DFT results

* cubic Li<sub>2</sub>ZnGe (F-43m): PBE+D3 lattice parameter a 6.017 Å [experiment: a = 6.114 Å (cubic, single crystal, 173 K, single-crystal X-ray diffraction)]
* monoclinic ZnB12O24H10 (P21/c, #14): rVV10 lattice parameter a 11.570 Å, lattice constant b 8.592 Å, lattice parameter c 8.740 Å, β angle 102.45 degrees
* tetragonal Pt<sub>2</sub>CuAl (I4/mmm): r2SCAN lattice parameter a 4.006 Å, lattice parameter c 6.858 Å, density ρ 14.51 g cm⁻³, avg. NN distance r<sub>NN</sub> 2.637 Å
* half-Heusler TiPtSn (F-43m): r2SCAN0 lattice parameter a 6.145 Å [experiment: a = 6.16 Å (diffraction)]
* Nb5Ga3 (I4/mcm): revPBE+D3 lattice parameter a 10.185 Å, lattice parameter c 4.982 Å [experiment: a = 10.301, c = 5.06 Å (diffraction structure refinement)]
* monoclinic C<sub>4</sub>H<sub>10</sub>Cl<sub>2</sub>N<sub>10</sub>Zn (C2/c), P = 16 GPa: r2SCAN+rVV10 lattice parameter a 11.25 Å, lattice constant b 8.497 Å, lattice parameter c 9.800 Å, density ρ 2.689 g cm⁻³, avg. NN distance r<sub>NN</sub> 1.232 Å, shortest Zn nearest-neighbour distance 1.925 Å [experiment: C4H10Cl2N10Zn (C2/c): a = 13.358, b = 9.694, c = 10.999 Å (single crystal, 120 K, single-crystal X-ray diffraction, on the paper's own axes)]
* tetragonal Zr<sub>4</sub>Bi<sub>2</sub>Sb (I-42d): r2SCAN lattice parameter a 8.752 Å, lattice parameter c 8.800 Å
* LuFeGe2 (Cmcm), -3% biaxial strain in the (001) plane: r2SCAN lattice parameter a 3.929 Å, lattice constant b 16.30 Å, lattice parameter c 4.216 Å, density ρ 9.254 g cm⁻³, avg. NN distance r<sub>NN</sub> 2.430 Å, shortest Lu nearest-neighbour distance 2.968 Å
* rhombohedral Cs<sub>3</sub>GaF<sub>6</sub> (R-3): HSE06 lattice parameter a 6.782 Å, lattice parameter c 15.97 Å, density ρ 4.561 g cm⁻³, avg. NN distance r<sub>NN</sub> 2.239 Å, shortest interatomic distance d<sub>min</sub> 1.911 Å
* hexagonal NbAu<sub>2</sub> (P6/mmm): B3LYP lattice parameter a 4.751 Å, lattice parameter c 2.759 Å [experiment: a = 4.63, c = 2.73 Å (diffraction)]
* Sr2PbO4-type Cd<sub>2</sub>SnO<sub>4</sub>, bromine dopant on an oxygen site (5-fold site), 6.25% Br doping: r2SCAN lattice parameter a 5.627 Å, lattice constant b 10.57 Å, lattice parameter c 3.235 Å, avg. dopant–NN distance (5 neighbors) 2.695 Å, ΔV<sub>atom</sub>/V<sub>atom</sub> 8.304 %
* tetragonal CoCuIn (I4mm): r2SCAN lattice parameter a 3.036 Å, lattice parameter c 8.998 Å, density ρ 9.501 g cm⁻³, avg. NN distance r<sub>NN</sub> 2.548 Å, shortest Cu nearest-neighbour distance 2.493 Å, maximum first-shell Cu–neighbour separation r<sub>max</sub> 3.233 Å